{"formula": "TiLi2Al", "sg": "Fm-3m", "xc": "DFT-r2SCAN", "frequency of the lowest Γ-point optical mode (negative values denote imaginary frequencies) [cm⁻¹]": 241.4, "EPC constant λ": 0.474, "electronic MFP λ_e (T = 300 K) [nm]": 3.140}
{"formula": "BAs", "case": "oxygen on the arsenic site (O_As) in a sheet, 1 in 16", "xc": "DFT-PBEsol", "energy of substitution [eV]": -0.31}
{"formula": "alpha-Li7VN4", "xc": "Boltzmann equation in r²SCAN", "r2SCAN BTE coherent share of κ_lat at 300 K [%]": 17, "average lattice thermal conductivity at 300 K from the Boltzmann transport equation with r2SCAN [W/(m K)]": 5.73, "ratio of largest to smallest principal lattice thermal conductivity at 300 K from the phonon Boltzmann equation at the r²SCAN level": 1.19, "r2SCAN BTE phonon thermal conductivity κ_ph in the direction of poorest heat conduction at 300 K [W/(m K)]": 5.39, "mean phonon Γ/ω at 300 K (r2SCAN BTE) [%]": 3.3, "phonon thermal conductivity for 20 nm grains at 300 K calculated with r2SCAN [W/(m K)]": 3.6}
{"formula": "LiCu3TiS4", "sg": "#215", "xc": "DFT-HSE06", "calculated bandgap energy [eV]": 2.57, "experiment": "band gap = 2.23 eV (powder, diffuse reflectance)"}
{"formula": "InGaSeTe", "case": "two-dimensional crystal, two layers, turned 180°, Te over a hollow", "xc": "MACE-MPA-0+D3(BJ) (machine-learned potential)", "interlayer binding energy of the bilayer [J m⁻²]": 0.281}
{"formula": "WSeTe", "sg": "#186", "case": "two-dimensional crystal, 2 layers", "xc": "PET-OMAD-S+D3(BJ) (machine-learned potential)", "cleavage energy [J m⁻²]": 1.06}
{"formula": "Sc2Cr4InGa", "sg": "R-3m", "xc": "r²SCAN+rVV10", "formation energy from the elements [eV/atom]": -0.25}
{"formula": "NiVO3", "sg": "#2", "xc": "r²SCAN+U", "volumetric mass density [g/cc]": 5.32, "decomposition energy (negative if stable) [meV/atom]": 43}
{"formula": "rock-salt KBr", "sg": "Fm-3m", "case": "at 1.5 GPa", "xc": "PET-OMAD-S (machine-learned potential)", "remark": "without LO-TO splitting", "highest phonon wavenumber at q = 0 (without LO–TO splitting) [cm⁻¹]": 132, "experiment": "KBr (Fm-3m): highest zone-centre phonon = 115 cm⁻¹ (film, far-infrared transmission)"}
{"formula": "antiperovskite Co3PdN", "case": "transition: Curie", "xc": "PBE force theorem, Monte Carlo", "T_C (magnetic force theorem) [K]": 775}
{"formula": "cubic perovskite CsMgF3", "xc": "r²SCAN, on the structure from HSE06", "ε_∞ (r2SCAN)": 2.36}
{"formula": "Be2MnF6", "sg": "#5", "xc": "DFT-PBE", "volumetric mass density [g/cc]": 1.98, "decomposition energy (negative if stable) [meV/atom]": 36, "cohesive energy per atom [eV/atom]": 4.95}
{"formula": "ScInS2", "sg": "#166", "xc": "r²SCAN, of the electrons alone, at long wavelengths", "refractive index anisotropy (Δn)": 0.223, "real part of the refractive index": 3.130}
{"formula": "NaZnZr2F11", "sg": "#12", "xc": "PET-MAD corrected by r²SCAN, by classical dynamics", "remark": "an upper limit", "log₁₀ of the MD-simulated 800 K F self-diffusivity D* (defect-free lattice, DFT-corrected machine-learning potential, may be an upper limit) [cm²/s]": -8.52, "log F-ion conductivity (or upper bound) of the defect-free crystal at 800 K [log₁₀ of S/cm]": -3.36}
{"formula": "RaPtI6", "sg": "#15", "xc": "r²SCAN+rVV10", "formation energy from the elements [eV/atom]": -0.88}
{"formula": "Cs2GeH6", "sg": "#225", "xc": "DFT-PBEsol", "elastic stiffness coefficient c44 [GPa]": 9.93, "Poisson's ratio (Voigt–Reuss–Hill average)": 0.280, "v_L (polycrystal) [km s⁻¹]": 2.826, "polycrystalline transverse sound velocity [km s⁻¹]": 1.563, "θ_D^el [K]": 203.2}